| crystal | space group | case | observed | method | remark | result |
|---|---|---|---|---|---|---|
| BNbTa | Cmcm, #63 | - | - | DFT (r2SCAN) | - | electronic density of states at the Fermi level N(E_F) 0.50 per eV per atom |
| C16H17CuNO4S | P-1, #2 | - | - | r2SCAN+rVV10 shifted to the HSE06 gap | - | 589 nm refractive index along an indicatrix axis inclined at 51° to a 1.66; 589 nm refractive index along an indicatrix axis inclined at 39° to a 1.76; refractive index at 589 nm in a direction 42° from the b axis 1.84 |
| SrY2F8 | C2 | - | - | DFT (r2SCAN) | - | DOS effective mass m_d* of the conduction band 3.8 m_e; conduction-band effective DOS at 300 K 1.9e+20 cm⁻³; spacing of the two lowest CBs 0.31 eV; hole effective mass 4.2 m_e; m*_DOS,h 8.7 m_e; effective valence band density of states (300 K) 6.4e+20 cm⁻³ |
| beta-quartz germanium(IV) oxide | - | - | GeO2 (rutile, P42/mnm): band gap = 4.68 eV (10 K, optical absorption) | GLLB-SC | - | calculated band gap E_g 6.17 eV |
| Mg4P6Rh7 | Im-3m, #229 | - | - | DFT (r2SCAN) | - | rigidity modulus 82.4 GPa; elastic modulus (E) 212 GPa; Poisson's ratio σ 0.29; mass density 6.89 g/cc; bulk modulus of elasticity 167 GPa; universal anisotropy 0.00 |
| SbTe3Y4 | Cmmm, #65 | - | - | r2SCAN+rVV10 | - | wavelength of the reflectance dip 660 nm; reflectance at the dip minimum 14 % |
| C5TaZr4 | I4/m, #87 | - | - | revTPSS | doubtful: it includes the strain energy of another functional's geometry | formation energy -1.01 eV per atom |
| potassium iodide | Pm-3m, #221 | - | KI (B1 (NaCl-type), Fm-3m): band gap = 6.2 eV | r2SCAN+rVV10 | - | calculated band gap E_g 4.07 eV |
| lutetium metaphosphate | Cc, #9 | - | - | DFT (r2SCAN) | without LO-TO splitting | highest-frequency Γ mode without LO–TO splitting 1329 cm^-1 |
| RbNaY2Cl8 | P2/m | - | - | hybrid DFT (HSE06) | - | calculated min. direct gap 5.56 eV; calculated E_g^SOC 5.54 eV |
| P6Pt2Rh | Pbca, #61 | slab: large | - | DFT (r2SCAN) | - | DFT-r2SCAN adsorption energy of atomic sulfur -0.54 eV |
| cesium hexafluoroniobate(V) | R-3, #148 | - | - | DFT (r2SCAN) | - | averaged Cs self-IFC 29 N/m; averaged Nb self-IFC 698 N/m; averaged F self-IFC 142 N/m |
| GaPt on amorphous Al2O3 | - | - | - | r2SCAN with HSE06 band edges | a learned potential made the glass; doubtful | Schottky barrier height for holes 4.038 eV |
| face-centered cubic Ag(100)/tetragonal SnF4(001) | - | - | - | r2SCAN+rVV10 | this method failed a lab check: work of separation | W_sep 0.557 J m-2 |
| Ag6Ca2Ga3 | P-62m, #189 | - | - | DFT (r2SCAN) | - | spectral reflectance R(λ) at 450 nm 69 %; spectral reflectance R(λ) at 550 nm 73 %; spectral reflectance R(λ) at 633 nm 75 %; spectral reflectance R(λ) at 650 nm 75 % |
| MgC2 | P42/mnm | (001) surface | - | r2SCAN+rVV10 | - | valence band maximum below the vacuum level 6.39 eV |
| B2 MgTl | Pm-3m, #221 | - | - | DFT (r2SCAN) | - | interband ε_2 at 3 eV 11; interband ε_2 at 5 eV 1.4 |
| NaFePO4 | Pna21 | - | NaFePO4 (Pnma): volume = 11.12 Å³/atom (diffraction) | r2SCAN+U | - | atomic volume 14.2 Å³/atom |
| AgInSn2Te4 | P2/m, #10 | point defect V_Ag^0, calculated in a cell of 32 atoms | - | hybrid DFT (HSE06) | - | density of states N(E) averaged over approximately E_F ± 0.4 eV 0.328 states/eV per atom |
| CSi6Sn | P3m1, #156 | under an applied pressure of 15 GPa | - | DFT-PBEsol | - | ΔV/V_0 -13.06 % |
| NiO24P6Sb2Ti3 | R3, #146 | - | - | r2SCAN+U | - | number of electrons in occupied 3d states per Ni atom 8.2; normalized first moment of the occupied Ni 3d projected density of states about the VBM -4.39 eV; number of electrons in occupied 3d states per Ti atom 2.0; normalized first moment of the occupied Ti 3d projected density of states about the VBM -4.45 eV; number of electrons in occupied 5s states per Sb atom 1.7; normalized first moment of the occupied Sb 5s projected density of states about the VBM -8.82 eV |
| Hf3CBi | Cmcm | - | - | DFT (r2SCAN) | - | atomic volume 18.8 Å³/atom |
| Mg2PN3 | Cmc21 | - | band gap = 5.0 eV (powder, diffuse reflectance) | DFT-PBEsol | - | calculated band gap E_g 3.59 eV |
| Co8Ge | I4/mmm, #139 | - | - | DFT (r2SCAN) | - | rigidity modulus 85.4 GPa; elastic modulus (E) 223 GPa; Poisson's ratio σ 0.31; mass density 9.00 g/cc; bulk modulus of elasticity 191 GPa; universal anisotropy 1.5 |